At the PBEsol level, the MoMn<sub>2</sub>Ga(110) surface in P4/mmm, no. 123 (4.2 Å film) (remark: doubtful) shows an electronic density of states near the Fermi level (within about 0.2 eV) of 0.633 states/eV per atom, a spin polarization ratio near the Fermi energy of -24.77 % and a highest spin moment of any atom of 1.937 Bohr magnetons. According to r²SCAN, the orthorhombic NiSi(011) surface in Pnma, no. 62 (terminated by Si over Ni) has an electron work function of 4.8 eV. Experiment gives NiSi (Pnma) a work function of 4.82 eV. At the LDA level, NiSe6F2 in C2/m shows an average volume per atom of 19 Å³ per atom. At the r2SCAN+rVV10 shifted to the HSE06 gap level, LiRuCl<sub>6</sub> in C2/m, no. 12 shows a 589 nm refractive index along an indicatrix axis inclined at 33° to b of 3.06, a refractive index (589 nm, 40° from c) of 2.98 and a refractive index at 589 nm in a direction 30° from the a axis of 3.61. At the r²SCAN level, MgMnCu<sub>4</sub>Al<sub>2</sub> in P4/mmm, no. 123 shows a formation energy per atom of -0.2 eV atom⁻¹. According to PBEsol, Na2Nb2SeS5 in Cm has an electronic density of states near the Fermi level (within about 0.2 eV) of 0.171 states/eV per atom. At the r²SCAN level, GaSnO<sub>3</sub> in P-31m, no. 162 shows a conduction-band effective mass of 0.24 mₑ. At the r2SCAN+rVV10 with HSE06 band edges level, a film of P-3m1 MgI<sub>2</sub>(0001) on Cmcm KCuO<sub>2</sub>(110) shows a VBO (MgI<sub>2</sub> relative to KCuO<sub>2</sub>) of -1.16 eV and a CBO (MgI<sub>2</sub> relative to KCuO<sub>2</sub>) of 0.0371 eV. At the r²SCAN level, Sr<sub>2</sub>Pt<sub>4</sub>BiSb<sub>3</sub> in P-4m2, no. 115 shows a ħω_p of 3.95 eV, a root-mean-square Fermi velocity of 6.05 ×10⁵ m/s, a figure of merit ρ<sub>0λ</sub> of 21.3 ×10⁻¹⁶ Ω m², an ω<sub>p</sub>,min of 2.91 eV, a maximum plasma frequency of 4.38 eV and a best-axis ρλ of 16.9 ×10⁻¹⁶ Ω m². According to r²SCAN, La<sub>10</sub>Si<sub>3</sub>Sb<sub>3</sub> in P-62m, no. 189 has a Bader partial charge averaged over La sites of 1.14 e, a Bader partial charge averaged over Si sites of -1.97 e and a Bader partial charge averaged over Sb sites of -1.80 e. According to optB86b-vdW, Ni has an average volume per atom of 11 Å³ per atom. Experiment gives it a volume of 10.94 Å³/atom (diffraction). At the r²SCAN level, In<sub>3</sub>Ga<sub>2</sub>AlSb<sub>6</sub> in Pmm2, no. 25 shows an average volume per atom of 32 Å³ per atom. At the r²SCAN level, CsRbIn<sub>2</sub>Br<sub>6</sub> in Cm, no. 8 shows an average volume per atom of 43 Å³ per atom. At the r²SCAN level, Cu2MnGaSe4 in I-42m (at 300 K) (remark: metallic, and in good metals electrons carry most of the heat; the lattice part leaves out scattering by electrons, so may be too high) shows a κ<sub>lat</sub> (a axis) of 7.7 W/m-K, a κ<sub>L</sub> along b of 7.7 W/m-K and a lattice thermal conductivity along [001] of 7.3 W/m-K. According to HSE06, substitutional Nb on the Ti site neighboring a vacant O site in rutile TiO<sub>2</sub> (remark: sensitive to the host's soft mode) has a binding energy of the complex (Fermi level at the host's own trapped electron's level, energy cost of separating the pair) of -0.31 eV and a binding energy of the complex (neutral pair from neutral constituents, energy cost of separating the pair) of -0.31 eV. At the HSE06 level, Sn<sub>2</sub>HfSiO<sub>6</sub> in R3, no. 146 (-3% biaxial strain in the (0001) plane, other dimensions held) shows a calculated minimum direct band gap of 3.859 eV.